DFT results

B2 TiRu (Pm$\bar{3}$m), (110)-oriented surface, 8.7-Å-thick slab by PBE → average DOS within approximately ±0.2 eV of the Fermi level 0.723 states/eV per atom
CoVSi (Pnma), (010)-oriented surface, 7.0-Å-thick slab by PBE → average DOS within approximately ±0.2 eV of the Fermi level 1.288 states/eV per atom
Al$_{2}$CuAg (Fm$\bar{3}$m) by LDA → average DOS within approximately ±0.2 eV of the Fermi level 0.373 states/eV per atom, mean Fermi speed 8.836 10⁵ m/s
hcp Li, uniaxial strain ε = -3% along [0001] by PBEsol → average DOS within approximately ±0.2 eV of the Fermi level 0.485 states/eV per atom, mean Fermi speed 7.599 10⁵ m/s, intraband plasma frequency ω$_{p}$ (isotropic average) 6.500 eV, intraband plasma frequency ω$_{p}$ (E ∥ ab) 6.373 eV, ω$_{p}$ ∥ c 6.746 eV, ρ × λ (directional average) 9.661 10⁻¹⁶ Ω m²; vs experimental value: unstrained Li (Im-3m): plasma energy 6.4 eV (by fitting optical data), plasma energy 6.4 eV (Drude fit to optical data)
AlGaAs$_{2}$ (R$\bar{3}$m) by LDA → average DOS within approximately ±0.2 eV of the Fermi level 0.493 states/eV per atom, mean Fermi speed 7.426 10⁵ m/s
WC-type ZrS by LDA → average DOS within approximately ±0.2 eV of the Fermi level 0.140 states/eV per atom
CsCl-type YMg, ε = +2.4% along [110], all other strain components zero by r2SCAN → average DOS within approximately ±0.2 eV of the Fermi level 1.122 states/eV per atom, mean Fermi speed 3.442 10⁵ m/s, strain energy per atom 4.449 meV per atom, σ (uniaxial, tension positive) 2.142 GPa
Ti$_{2}$RuHfN$_{4}$ (P4mm), fixed HfZrTi$_{2}$N$_{4}$ cell by PBEsol → average DOS within approximately ±0.2 eV of the Fermi level 0.565 states/eV per atom
MoWTaAs$_{3}$ (P3m1), fixed TaWMoP$_{3}$ cell by PBEsol → average DOS within approximately ±0.2 eV of the Fermi level 0.449 states/eV per atom, intraband plasma frequency ω$_{p}$ (isotropic average) 4.640 eV, intraband plasma frequency ω$_{p}$ (E ∥ ab) 4.307 eV, ω$_{p}$ ∥ c 5.242 eV, ρ × λ (directional average) 12.64 10⁻¹⁶ Ω m², product of resistivity and electron mean free path in the ab plane 13.75 10⁻¹⁶ Ω m²
Ir$_{2}$BaP$_{2}$ (I4/mmm) by SCAN → average DOS within approximately ±0.2 eV of the Fermi level 0.478 states/eV per atom
fcc Ir (Fm-3m) by PBE → average DOS within approximately ±0.2 eV of the Fermi level 0.961 states/eV per atom, mean Fermi speed 7.580 10⁵ m/s, intraband plasma frequency ω$_{p}$ (isotropic average) 10.36 eV, ρ × λ (directional average) 3.763 10⁻¹⁶ Ω m²; vs experimental value: Ir (Fm-3m): product of resistivity and mean free path 3.8 10⁻¹⁶ Ω m² (film, 295 K, by Fuchs' model, Fuchs-Sondheimer fit of resistivity against thickness)
fcc Rh by SCAN → average DOS within approximately ±0.2 eV of the Fermi level 1.194 states/eV per atom, mean Fermi speed 6.532 10⁵ m/s
CsCl-type CaPd (Pm$\bar{3}$m) by PBE → average DOS within approximately ±0.2 eV of the Fermi level 0.406 states/eV per atom, Hill shear modulus 20.90 GPa, aggregate Young's modulus Y (VRH) 55.77 GPa, elastic stiffness c11 75.52 GPa, elastic stiffness c12 46.34 GPa, elastic stiffness c44 26.59 GPa
Al$_{5}$CuTa$_{2}$ (P4/mmm) by r2SCAN+D3(BJ) → average DOS within approximately ±0.2 eV of the Fermi level 0.480 states/eV per atom
TaMoCN (P4/mmm) by LDA → average DOS within approximately ±0.2 eV of the Fermi level 0.525 states/eV per atom, mean Fermi speed 6.498 10⁵ m/s
CsCl-type AlRu by PBE → average DOS within approximately ±0.2 eV of the Fermi level 0.814 states/eV per atom, mean Fermi speed 5.437 10⁵ m/s, Hill shear modulus 107.5 GPa, aggregate Young's modulus Y (VRH) 274.5 GPa, elastic stiffness c11 316.5 GPa, elastic stiffness c12 148.2 GPa; vs experimental value: shear modulus 106 GPa (polycrystal, experimental column of Table 8), Young's modulus 267 GPa
Cu$_{2}$CdS$_{2}$ (I4/mmm) by PBEsol → average DOS within approximately ±0.2 eV of the Fermi level 0.374 states/eV per atom
SnCuLi$_{2}$ (F$\bar{4}$3m) by r2SCAN → average DOS within approximately ±0.2 eV of the Fermi level 0.252 states/eV per atom, mean Fermi speed 10.23 10⁵ m/s, Hill shear modulus 37.24 GPa, aggregate Young's modulus Y (VRH) 91.62 GPa, elastic stiffness c11 81.63 GPa, elastic stiffness c12 44.09 GPa
Al$_{3}$V (I4/mmm), fixed NbAl$_{3}$ cell by PBE+SOC → average DOS within approximately ±0.2 eV of the Fermi level 0.226 states/eV per atom, mean Fermi speed 2.048 10⁵ m/s
WC-type MoP by r2SCAN → average DOS within approximately ±0.2 eV of the Fermi level 0.372 states/eV per atom, mean Fermi speed 6.411 10⁵ m/s, intraband plasma frequency ω$_{p}$ (isotropic average) 5.498 eV, intraband plasma frequency ω$_{p}$ (E ∥ ab) 5.179 eV, ω$_{p}$ ∥ c 6.085 eV, ρ × λ (directional average) 11.46 10⁻¹⁶ Ω m²
rock-salt ZrN (Fm-3m) by vdW-DF2 → average DOS within approximately ±0.2 eV of the Fermi level 0.373 states/eV per atom, mean Fermi speed 9.362 10⁵ m/s
In$_{2}$Bi (Fm$\bar{3}$m) by WC → average DOS within approximately ±0.2 eV of the Fermi level 0.673 states/eV per atom, mean Fermi speed 5.690 10⁵ m/s
AlTi$_{2}$C MAX phase (P6$_{3}$/mmc), at a pressure of 15 GPa by r2SCAN → average DOS within approximately ±0.2 eV of the Fermi level 0.322 states/eV per atom
AlPt (I4$_{1}$/amd) by PBE+SOC → average DOS within approximately ±0.2 eV of the Fermi level 0.201 states/eV per atom, mean Fermi speed 9.437 10⁵ m/s
B2 CoGa (Pm-3m) by PBEsol → average DOS within approximately ±0.2 eV of the Fermi level 0.595 states/eV per atom, mean Fermi speed 2.768 10⁵ m/s, Hill shear modulus 74.85 GPa, aggregate Young's modulus Y (VRH) 199.8 GPa, elastic stiffness c11 248.5 GPa, elastic stiffness c12 177.7 GPa
Pd$_{2}$CaP$_{2}$ (I4/mmm) by r2SCAN → average DOS within approximately ±0.2 eV of the Fermi level 0.354 states/eV per atom
D019 InTi$_{3}$ (P6$_{3}$/mmc) by BLYP (remark: doubtful) → average DOS within approximately ±0.2 eV of the Fermi level 0.888 states/eV per atom
W$_{2}$VTa (P4/mmm), fixed TaNbW$_{2}$ cell by r2SCAN → average DOS within approximately ±0.2 eV of the Fermi level 0.877 states/eV per atom, mean Fermi speed 5.203 10⁵ m/s, intraband plasma frequency ω$_{p}$ (isotropic average) 7.169 eV, intraband plasma frequency ω$_{p}$ (E ∥ ab) 7.152 eV, ω$_{p}$ ∥ c 7.204 eV, ρ × λ (directional average) 6.257 10⁻¹⁶ Ω m²
YPt2 (Fd-3m) by WC → average DOS within approximately ±0.2 eV of the Fermi level 0.562 states/eV per atom
β-AlCo by WC → average DOS within approximately ±0.2 eV of the Fermi level 0.420 states/eV per atom, mean Fermi speed 3.201 10⁵ m/s, intraband plasma frequency ω$_{p}$ (isotropic average) 4.024 eV, ρ × λ (directional average) 17.16 10⁻¹⁶ Ω m²
SnGe$_{7}$ (R3m), biaxially strained by +3% in the (0001) plane, cell otherwise fixed by PBEsol → average DOS within approximately ±0.2 eV of the Fermi level 0.067 states/eV per atom, strain energy per atom 18.92 meV per atom, average of the two in-plane principal stresses (tension taken as positive) 4.040 GPa
Zr (Fm$\bar{3}$m) by PBE → average DOS within approximately ±0.2 eV of the Fermi level 1.514 states/eV per atom, mean Fermi speed 4.793 10⁵ m/s, Hill shear modulus 33.01 GPa, aggregate Young's modulus Y (VRH) 88.29 GPa, structural energy difference ΔE relative to the hcp phase 39.16 meV per atom, Poisson's ratio (Hill) 0.337; vs experimental value: Zr (P63/mmc): shear modulus 37.5 GPa (298 K, ultrasonic sound velocities), Young's modulus 96.6 GPa (sound velocities); Zr (α, P63/mmc): Poisson's ratio 0.35